Simulation summary

We ran HSE06 hybrid DFT on Ga<sub>4</sub>SiSe<sub>4</sub> (space group I-4, No. 82) and found that its volume per atom is 24.6 Å³/atom.

We ran r2SCAN meta-GGA on Pt<sub>3</sub>Zn<sub>2</sub> (space group P4/mmm, No. 123) and found that its volume per atom is 14.4 Å³/atom.

When CrNi<sub>7</sub> (space group Fm-3m, No. 225) is calculated with DFT (PBEsol), the volume per atom is 10.6 Å³/atom.

When C<sub>16</sub>H<sub>16</sub>N<sub>6</sub> (space group P2<sub>1</sub>/c, No. 14) is calculated with r2SCAN+rVV10, the volume per atom is 8.5 Å³/atom.

We ran r2SCAN meta-GGA on Y<sub>2</sub>Rh<sub>5</sub>P<sub>2</sub> (space group P4/mmm, No. 123) and found that its volume per atom is 16.0 Å³/atom.

When LaAuO<sub>2</sub> (space group P6<sub>3</sub>/mmc, No. 194) is calculated with r2SCAN meta-GGA, the volume per atom is 19.4 Å³/atom.

When CsMgZn<sub>3</sub>Sb<sub>3</sub> (space group Pmm2, No. 25) is calculated with DFT (PBEsol), the volume per atom is 27.8 Å³/atom.

We ran PET-MAD-S 1.6 (machine-learned potential) on HfRuAl<sub>2</sub> (space group F-43m, No. 216) and found that its volume per atom is 15.7 Å³/atom.

We ran r2SCAN+D4 on BiAsSe<sub>3</sub> (space group R3m, No. 160) and found that its volume per atom is 26.0 Å³/atom.

We ran DFT (PBEsol) on Ga<sub>3</sub>Al<sub>2</sub>PSb<sub>4</sub> (space group R3m, No. 160) (-2.4% [11-20] uniaxial strain) and found that its volume per atom is 26.8 Å³/atom.

When EuCu4As2 (R-3m) is measured, the volume is 16.71 Å³/atom (diffraction). When EuCu4As2 (space group R-3m) is calculated with r2SCAN meta-GGA, the volume per atom is 16.2 Å³/atom.

We ran r2SCAN meta-GGA on ZrPtCu (space group I4mm, No. 107) and found that its volume per atom is 16.5 Å³/atom.